Values from experiment

Ba3NdRu2O9 (6H perovskite, P63/mmc, Z = 2) | experimental | unit cell volume 450 Å³
CdS (wurtzite, P63mc, Z = 2) | experimental | unit cell volume 101 Å³
Ir (Fm-3m, 4 atoms per cell, 293 K) | experimental | unit cell volume 57 Å³
MnBiSe2Br (Pnma, 20 atoms per cell) | experimental | unit cell volume 520 Å³
Se (metallic, hexagonal A8, P3121, 3 atoms per cell, 298 K) | experimental | unit cell volume 82 Å³
ThInAu2 (Heusler-type ordered CsCl-type, Fm-3m, 16 atoms per cell, 300 K, cubic, doubled Heusler-type cell, X-ray diffraction) | experimental | unit cell volume 353 Å³
Y2Ir2O7 (pyrochlore, Fd-3m, Z = 8, ceramic, XRD Rietveld refinement) | experimental | unit cell volume 1060 Å³
Re2N2ClF9 (Pnma, Z = 4, diffraction) | experimental | unit cell volume 948 Å³
OsI3 (P63/mcm, Z = 2, powder) | experimental | unit cell volume 260 Å³
Li3AlAs2 (Cmce, Z = 8, diffraction) | experimental | unit cell volume 868 Å³
LaTl (CsCl type, Pm-3m, Z = 1) | experimental | unit cell volume 60 Å³
C7H7Cl2CuNO (P-1, 38 atoms per cell, 297 K, diffraction) | experimental | unit cell volume 440 Å³
LaCr2Al20 (CeCr2Al20 type, Fd-3m, 184 atoms per cell) | experimental | unit cell volume 3090 Å³
UCoO4 (Imma, Z = 4, diffraction) | experimental | unit cell volume 294 Å³
CaC6O7N2H18 (C2/c, Z = 4, 213 K, diffraction) | experimental | unit cell volume 1190 Å³
Ba2ErSbO6 (cubic double perovskite, Fm-3m, Z = 4) | experimental | unit cell volume 591 Å³
Gd2Al3Ge4 (Cmce, Z = 4, polycrystal, X-ray powder diffraction) | experimental | unit cell volume 687 Å³
Cu2WSe4 (P-42m, 7 atoms per cell, powder XRD) | experimental | unit cell volume 170 Å³
Hf(FeGe)6 (P6/mmm, 13 atoms per cell, powder X-ray diffraction) | experimental | unit cell volume 178 Å³
InGaZn4O7 ((1,4)-type, P63/mmc, Z = 2) | experimental | unit cell volume 307 Å³
RbNdS2 (R-3m, hexagonal axes, Z = 3) | experimental | unit cell volume 349 Å³
Ba2P2O7 (Pnma, 44 atoms per cell, 298 K, diffraction) | experimental | unit cell volume 719 Å³
Th3Sb4 (I-43d, 28 atoms per cell, diffraction) | experimental | unit cell volume 826 Å³
ZrRe2 (hexagonal C14 Laves (MgZn2-type), P63/mmc, 12 atoms per cell, 300 K, powder XRD) | experimental | unit cell volume 207 Å³